DFT results

Crystal; Symmetry; System; Functional; Result; experimental value
AgScTe2; No. 115; -; r2SCAN+rVV10; "energy above hull 101 meV/atom; cohesive energy 3.93 eV/atom; density 5.44 g/cm³; formation energy with spin-orbit coupling -0.824 eV/atom"; -
ZrAg/diamond (110) Schottky contact; -; -; DFT-r2SCAN; interface energy 3.11 J/m²; -
Zr4CuP; P4/mcc; -; DFT-r2SCAN; "electron phonon coupling lambda 0.45; three lowest branches share of lambda 22 %; superconducting temperature 0.69 K; superconducting temperature anisotropic 0.65 K; superconducting temperature by McMillan's formula 0.79 K; superconducting temperature by Allen and Dynes formula 0.81 K"; -
Pd3Bi; Pmma; -; DFT-r2SCAN; "interband ε2 (0.5 eV) 87; interband ε2 (0.75 eV) 65; interband ε2 (1 eV) 50; interband ε2 (1.25 eV) 39; interband ε2 (1.5 eV) 29; interband ε2 (2 eV) 22"; -
perovskite BiInO3; No. 33; at 300 K; DFT-r2SCAN; "frequency below which heat is carried (50%) 38 cm-1; frequency below which heat is carried (90%) 135 cm-1"; -
O13Si3SrY4; No. 173; -; DFT-r2SCAN; "electrons per atom (filled shells, Y 4d) 1.1; band centre from the valence band top (filled shells, Y 4d) -2.82 eV; electrons per atom (filled shells, Si 3p) 0.9; band centre from the valence band top (filled shells, Si 3p) -4.18 eV; electrons per atom (filled shells, O 2p) 5.1; band centre from the valence band top (filled shells, O 2p) -2.45 eV"; -
LaOS; No. 64; -; DFT-HSE06; "computed least direct gap 3.07 eV; computed band gap with spin-orbit coupling 2.50 eV"; optical gap = 2.56 eV (the onset of absorption within the sulphur pairs, at an unstated temperature, by diffuse reflectance, on a powder)
Ac3CoO6; Cmc21; -; r2SCAN+U; "sizes of spin moments (with spin-orbit coupling, Co) 2.79 μB; net spin moment (with spin-orbit coupling) 3.99 μB per formula unit"; -